Calculated properties

Within r2SCAN, tetragonal La4ScIn3 (I4/mmm) is found to have an energy above the ground-state hull of 95 meV per atom, an E_coh per atom of 3.81 eV per atom, a density of states at the Fermi energy of 0.91 per eV per atom, a band value of the electronic specific heat coefficient of 17.20 mJ/(mol K²) and a crystal density of 6.45 g/cc. W2RuIr5 (Amm2) was studied in r2SCAN, where its energy above the ground-state hull equals 0.0 meV per atom, its E_coh per atom equals 7.60 eV per atom, its density of states at the Fermi energy equals 0.46 per eV per atom, its band value of the electronic specific heat coefficient equals 8.64 mJ/(mol K²), its crystal density equals 20.68 g/cc and its DFT+SOC formation energy equals -0.360 eV per atom. EuNiPH (P4/nmm) was studied in r2SCAN, where its energy above the ground-state hull equals 0.0 meV per atom, its E_coh per atom equals 4.05 eV per atom, its density of states at the Fermi energy equals 0.71 per eV per atom, its band value of the electronic specific heat coefficient equals 6.68 mJ/(mol K²) and its crystal density equals 6.82 g/cc. tetragonal BaMg2In (P4/nmm) was studied in r2SCAN, where its energy above the ground-state hull equals 94 meV per atom, its E_coh per atom equals 2.20 eV per atom, its density of states at the Fermi energy equals 0.56 per eV per atom, its band value of the electronic specific heat coefficient equals 5.24 mJ/(mol K²) and its crystal density equals 3.79 g/cc. orthorhombic Cu6ZnAl5 (Immm) was studied in r2SCAN, where its energy above the ground-state hull equals 43 meV per atom, its E_coh per atom equals 3.75 eV per atom, its density of states at the Fermi energy equals 0.21 per eV per atom, its band value of the electronic specific heat coefficient equals 5.9 mJ/(mol K²) and its crystal density equals 6.28 g/cc. orthorhombic Ba2GeN (Pnma) was studied in r2SCAN+rVV10, where its energy above the ground-state hull equals 25 meV per atom, its E_coh per atom equals 4.06 eV per atom, its density of states at the Fermi energy equals 0.73 per eV per atom, its band value of the electronic specific heat coefficient equals 6.88 mJ/(mol K²) and its crystal density equals 5.45 g/cc. rhombohedral Ca2Pd3Ge (R-3m) was studied in r2SCAN, where its energy above the ground-state hull equals 0.0 meV per atom, its E_coh per atom equals 4.20 eV per atom, its density of states at the Fermi energy equals 0.27 per eV per atom, its band value of the electronic specific heat coefficient equals 3.78 mJ/(mol K²) and its crystal density equals 6.99 g/cc. monoclinic CeSm2ErN4 (P2/m) was studied in r2SCAN, where its energy above the ground-state hull equals 21 meV per atom, its density of states at the Fermi energy equals 0.50 per eV per atom, its band value of the electronic specific heat coefficient equals 9.36 mJ/(mol K²), its crystal density equals 8.86 g/cc and its total magnetisation with the Sm and Er 4f moments omitted equals 0.00 μB per formula unit. Within r2SCAN+rVV10, BaAu2BiSb (P4/nmm) is found to have an energy above the ground-state hull of 5 meV per atom, an E_coh per atom of 3.68 eV per atom, a density of states at the Fermi energy of 0.39 per eV per atom, a band value of the electronic specific heat coefficient of 4.55 mJ/(mol K²), a crystal density of 10.46 g/cc and a DFT+SOC formation energy of -0.630 eV per atom. Within r2SCAN, Ti3Pd2In3 (P-62m) is found to have an energy above the ground-state hull of 0.0 meV per atom, an E_coh per atom of 4.13 eV per atom, a density of states at the Fermi energy of 0.44 per eV per atom, a band value of the electronic specific heat coefficient of 8.24 mJ/(mol K²) and a crystal density of 8.03 g/cc. Within r2SCAN, trigonal Hf10Sn7 (P-31m) is found to have an energy above the ground-state hull of 9 meV per atom, an E_coh per atom of 5.51 eV per atom, a density of states at the Fermi energy of 0.51 per eV per atom, a band value of the electronic specific heat coefficient of 20.2 mJ/(mol K²), a crystal density of 11.7 g/cc and a DFT+SOC formation energy of -0.429 eV per atom. Zr2N (P42/mnm) was studied in r2SCAN, where its energy above the ground-state hull equals 0.0 meV per atom, its E_coh per atom equals 6.77 eV per atom, its density of states at the Fermi energy equals 0.44 per eV per atom, its band value of the electronic specific heat coefficient equals 3.09 mJ/(mol K²) and its crystal density equals 6.74 g/cc. tetragonal Hf4Fe3Al16 (P4/mmm) was studied in r2SCAN, where its energy above the ground-state hull equals 93 meV per atom, its E_coh per atom equals 4.52 eV per atom, its density of states at the Fermi energy equals 0.30 per eV per atom, its band value of the electronic specific heat coefficient equals 16.1 mJ/(mol K²), its crystal density equals 5.94 g/cc and its DFT+SOC formation energy equals -0.304 eV per atom. orthorhombic La5FeZn2 (Pbam) was studied in r2SCAN, where its energy above the ground-state hull equals 103 meV per atom, its E_coh per atom equals 3.49 eV per atom, its density of states at the Fermi energy equals 0.79 per eV per atom, its band value of the electronic specific heat coefficient equals 14.88 mJ/(mol K²) and its crystal density equals 6.40 g/cc. orthorhombic NbMoB (Cmcm) was studied in r2SCAN, where its energy above the ground-state hull equals 42 meV per atom, its E_coh per atom equals 6.64 eV per atom, its density of states at the Fermi energy equals 0.38 per eV per atom, its band value of the electronic specific heat coefficient equals 2.64 mJ/(mol K²) and its crystal density equals 8.59 g/cc. tetragonal Y3Ru2Ga (P4/mmm) was studied in r2SCAN, where its energy above the ground-state hull equals 36 meV per atom, its E_coh per atom equals 5.09 eV per atom, its density of states at the Fermi energy equals 0.52 per eV per atom, its band value of the electronic specific heat coefficient equals 7.44 mJ/(mol K²) and its crystal density equals 7.21 g/cc. triclinic La3PtCu (P-1) was studied in r2SCAN, where its energy above the ground-state hull equals 81 meV per atom, its E_coh per atom equals 4.82 eV per atom, its density of states at the Fermi energy equals 0.75 per eV per atom, its band value of the electronic specific heat coefficient equals 8.80 mJ/(mol K²), its crystal density equals 7.71 g/cc and its DFT+SOC formation energy equals -0.532 eV per atom. trigonal ScHfCS (P-3m1) was studied in r2SCAN, where its energy above the ground-state hull equals 82 meV per atom, its E_coh per atom equals 6.76 eV per atom, its density of states at the Fermi energy equals 0.22 per eV per atom, its band value of the electronic specific heat coefficient equals 2.08 mJ/(mol K²), its crystal density equals 7.35 g/cc and its DFT+SOC formation energy equals -1.521 eV per atom. Within r2SCAN, rhombohedral Ag4Ga3 (R-3) is found to have an energy above the ground-state hull of 76 meV per atom, an E_coh per atom of 2.79 eV per atom, a density of states at the Fermi energy of 0.28 per eV per atom, a band value of the electronic specific heat coefficient of 4.69 mJ/(mol K²) and a crystal density of 8.78 g/cc. tetragonal Tb2Ti3Si4 (P41212) was studied in r2SCAN, where its energy above the ground-state hull equals 0.0 meV per atom, its density of states at the Fermi energy equals 0.61 per eV per atom, its band value of the electronic specific heat coefficient equals 12.87 mJ/(mol K²), its crystal density equals 5.89 g/cc and its total magnetic moment without the 4f contribution equals 1.43 μB per formula unit. orthorhombic CaCu6Ga6 (Immm) was studied in r2SCAN, where its energy above the ground-state hull equals 0.0 meV per atom, its E_coh per atom equals 3.51 eV per atom, its density of states at the Fermi energy equals 0.29 per eV per atom, its band value of the electronic specific heat coefficient equals 9.0 mJ/(mol K²) and its crystal density equals 7.46 g/cc. Within r2SCAN, orthorhombic VPd5Pt6 (Immm) is found to have an energy above the ground-state hull of 7 meV per atom, an E_coh per atom of 5.15 eV per atom, a density of states at the Fermi energy of 1.22 per eV per atom, a band value of the electronic specific heat coefficient of 34.4 mJ/(mol K²), a crystal density of 16.33 g/cc and a DFT+SOC formation energy of -0.210 eV per atom. triclinic Pd13Sb2 (P-1) was studied in r2SCAN, where its energy above the ground-state hull equals 20 meV per atom, its E_coh per atom equals 4.13 eV per atom, its density of states at the Fermi energy equals 0.59 per eV per atom, its band value of the electronic specific heat coefficient equals 20.8 mJ/(mol K²), its crystal density equals 11.53 g/cc and its DFT+SOC formation energy equals -0.232 eV per atom. TaNb2W (P4/mmm) was studied in r2SCAN, where its energy above the ground-state hull equals 51 meV per atom, its E_coh per atom equals 7.20 eV per atom, its density of states at the Fermi energy equals 1.08 per eV per atom, its band value of the electronic specific heat coefficient equals 10.20 mJ/(mol K²), its crystal density equals 13.15 g/cc and its DFT+SOC formation energy equals 0.004 eV per atom. Within r2SCAN, monoclinic Mg7Sn5 (C2/m) is found to have an energy above the ground-state hull of 134 meV per atom, an E_coh per atom of 2.45 eV per atom, a density of states at the Fermi energy of 0.28 per eV per atom, a band value of the electronic specific heat coefficient of 7.8 mJ/(mol K²), a crystal density of 4.08 g/cc and a DFT+SOC formation energy of -0.095 eV per atom. hexagonal Dy12Re5C15 (P-62m) was studied in r2SCAN (remark: 4f levels left out), where its energy above the ground-state hull equals 11 meV per atom, its density of states at the Fermi energy equals 0.29 per eV per atom, its band value of the electronic specific heat coefficient equals 21.8 mJ/(mol K²), its crystal density equals 10.09 g/cc and its DFT+SOC formation energy equals -0.516 eV per atom. Within r2SCAN, orthorhombic Y6MgZn5 (Immm) is found to have an energy above the ground-state hull of 9 meV per atom, an E_coh per atom of 3.15 eV per atom, a density of states at the Fermi energy of 0.87 per eV per atom, a band value of the electronic specific heat coefficient of 24.5 mJ/(mol K²) and a crystal density of 5.25 g/cc. Within r2SCAN, tetragonal Mg5RhPd4 (P4/mmm) is found to have an energy above the ground-state hull of 6 meV per atom, an E_coh per atom of 3.73 eV per atom, a density of states at the Fermi energy of 0.27 per eV per atom, a band value of the electronic specific heat coefficient of 6.3 mJ/(mol K²) and a crystal density of 6.98 g/cc. tetragonal NbRu2Au (P4/mmm) was studied in r2SCAN, where its energy above the ground-state hull equals 53 meV per atom, its E_coh per atom equals 5.75 eV per atom, its density of states at the Fermi energy equals 0.53 per eV per atom, its band value of the electronic specific heat coefficient equals 4.96 mJ/(mol K²), its crystal density equals 13.47 g/cc and its DFT+SOC formation energy equals -0.170 eV per atom. Within r2SCAN, orthorhombic CaLaPtAu (Amm2) is found to have an energy above the ground-state hull of 28 meV per atom, an E_coh per atom of 4.81 eV per atom, a density of states at the Fermi energy of 0.63 per eV per atom, a band value of the electronic specific heat coefficient of 5.96 mJ/(mol K²), a crystal density of 9.39 g/cc and a DFT+SOC formation energy of -1.019 eV per atom. Within r2SCAN, Sc4Pt5Zn (P4/mmm) is found to have an energy above the ground-state hull of 25 meV per atom, an E_coh per atom of 5.79 eV per atom, a density of states at the Fermi energy of 0.47 per eV per atom, a band value of the electronic specific heat coefficient of 11.1 mJ/(mol K²), a crystal density of 11.92 g/cc and a DFT+SOC formation energy of -1.158 eV per atom. orthorhombic ScAu (Pnma) was studied in r2SCAN, where its energy above the ground-state hull equals 8 meV per atom, its E_coh per atom equals 4.58 eV per atom, its density of states at the Fermi energy equals 0.89 per eV per atom, its band value of the electronic specific heat coefficient equals 4.20 mJ/(mol K²), its crystal density equals 10.02 g/cc and its DFT+SOC formation energy equals -0.900 eV per atom. Measurements on ScAu (Pm-3m) find a formation enthalpy of -152 kJ/mol.